First-principles data

[r2SCAN+rVV10] monoclinic RuI3Br (P2_1/m, No. 11): b-axis hole effective mass = 1.5 m_e, hole effective mass at 22° from [10−1] = 1.9 m_e, hole effective mass at 18° from [101] = 3.5 m_e
[r2SCAN+U] orthorhombic iron tungsten oxide Fe2W2O9 (Cmc2_1, No. 36): enthalpy of formation = -1.94 eV atom⁻¹
[DFT-r2SCAN] orthorhombic ordered Hf0.5Ti0.5O2 (P2_12_12, No. 18), at 300 K: lattice thermal conductivity (kL) = 4.9 W/(m K), isotope-pure lattice thermal conductivity (LTC) = 4.9 W/(m K), lattice thermal conductivity at a grain size of 100 nm = 3.5 W/(m K), thermal diffusivity of the lattice = 1.8 mm²/s, isochoric heat capacity per unit volume = 2.79 MJ/(m³ K), anharmonic phonon linewidth as a percentage of phonon frequency (weighted by heat capacity) = 3.3
[DFT-r2SCAN] rock salt titanium(III) nitride: enthalpy of formation = -1.94 eV atom⁻¹; vs experiment: formation enthalpy -336.6 kJ/mol (NaCl type)
[DFT-PBEsol] orthorhombic ruthenium platinum oxide RuPtO4 (Cmmm, No. 65), -2.4% biaxial strain in the (001) plane: atomic volume = 10.3 Å3/atom
[r2SCAN+rVV10] monoclinic zirconium triselenide (001) on top of orthorhombic lanthanum chromite (001): interface separation energy = 0.41 J m-2, shortest interatomic distance across the interface = 3.21 Å, interfacial dipole = -0.20 eV
[DFT-r2SCAN] trigonal barium gold phosphide Ba6AuP (P-31c, No. 163): magnetisation μ0M = 0.003 T
[r2SCAN+rVV10 with HSE06 band edges] orthorhombic Cd3TeS2 (Fdd2, No. 43), point defect V_S, site 8a at 0 0 0.14, in the growth that favours it most (remark: further charges may be stable): formation energy in the +2 charge state with the Fermi level at the valence band maximum = -0.33 eV, formation energy in the 0 charge state with the Fermi level at the valence band maximum = 1.32 eV
[DFT-PBEsol] monoclinic Ge5C3 (Cm, No. 8): average DOS within approximately ±0.2 eV of the Fermi level = 0.124 states/eV per atom
[DFT-r2SCAN] orthorhombic Ca-Au-Ga-Al compound CaAuGa2Al (Imm2, No. 44): C_abs/V of a small sphere in water (400–700 nm) = 12 μm²/μm³, C_abs/V of a small sphere in water (700–1350 nm) = 6.4 μm²/μm³
[DFT-r2SCAN] tetragonal V-Rh compound V8Rh (I4/mmm, No. 139), point defect Hf_V (next to 8 V), 1 in 24: average DOS within approximately ±0.4 eV of the Fermi level = 1.088 states/eV per atom
[DFT-r2SCAN] La3Co2Ga3 (C2/m), (001) surface, ending in half a plane of Ga over La: specific surface energy = 0.91 J m-2
[DFT-HSE06] LuCuOS (P4/nmm): theoretical min. direct gap = 2.53 eV, theoretical Eg^SOC = 2.51 eV
[DFT-r2SCAN] Nd2Zr2O7 (Fd-3m): bulk modulus K = 176 GPa; vs experiment: bulk modulus 145 GPa (powder, high-pressure X-ray diffraction)
[DD-RSH-CAM] zinc-blende GaSb (F-43m): theoretical largest energy gap near the Fermi level = 0.774 eV, theoretical energy separation between the highest filled and lowest empty states = 0.774 eV; vs experiment: band gap 0.7 eV (ZnS type, 298 K)
[DFT-PBEsol] cubic Ca-Zn-Sn compound CaZnSn (F-43m, No. 216): lowest Γ-point phonon frequency excluding acoustic modes (imaginary reported as negative) = 153.0 cm-1, electron-phonon coupling strength λ = 0.123, electronic mean free path at T = 300 K = 20.48 nm
[DFT-r2SCAN] monoclinic Pr2AuP2O (C2/m, No. 12): imaginary dielectric function ε2 (interband only) at 3 eV = 12, imaginary dielectric function ε2 (interband only) at 5 eV = 9.1
[DFT-r2SCAN] tetragonal Hf-Mn-Pt compound Hf2MnPt9 (P4/mmm, No. 123): elastic tensor component C11 = 335 GPa, elastic tensor component C12 = 191 GPa, elastic tensor component C13 = 193 GPa, elastic tensor component C33 = 333 GPa, elastic tensor component C44 = 127 GPa, elastic tensor component C66 = 121 GPa
[r2SCAN + SOC] Hg2ZnS3 (Cmc21) (remark: The undoped crystal's own electrons and holes change the coefficient by 10 μV/K or more up to 10¹⁸ per cm³ at 600 K and up to 10¹⁹ at 900 K, and the second set's often at heavier doping and lower temperature too. Those values, of which some even have their sign reversed, hang on the gap, and on giving electrons and holes the same relaxation time. r2SCAN usually makes a gap too narrow. HSE06 gives these bands a gap of 1.25 eV): relaxation-time-normalized electrical conductivity of the undoped crystal at 600 K = 0.010 ×10¹⁸ per Ω m s, relaxation-time-normalized electrical conductivity of the undoped crystal at 900 K = 0.14 ×10¹⁸ per Ω m s
[DFT-r2SCAN] SrZn2Si2 (I4/mmm): abs(CQ) for Zn = 7.77 MHz, position of the highest-frequency peak in the zinc NQR spectrum = 2.33 MHz, Vzz at the Si nucleus = 1.93 ×10²¹ V/m², electric field gradient asymmetry η at the silicon nucleus = 0.00
[DFT-HSE06] tetragonal CuZnSi4O10 (P4/ncc, No. 130): max abs(m) in Cu atomic spheres = 0.77 μB
[DFT-PBEsol] L21 Ni2TiGa: spin moment of nickel = 0.00 μB, spin moment of titanium = 0.00 μB
[DFT-r2SCAN] tetragonal lanthanum scandium silicide La5Sc4Si4 (I4/m, No. 87): net magnetic moment μ = 0.00 Bohr magnetons per atom
[DFT-r2SCAN] zinc blende gallium monoarsenide (F-43m, No. 216), Si_Ga-S_As: (1+/2+) level relative to the valence band maximum = 0.74 eV, (0/1+) level relative to the valence band maximum = 0.87 eV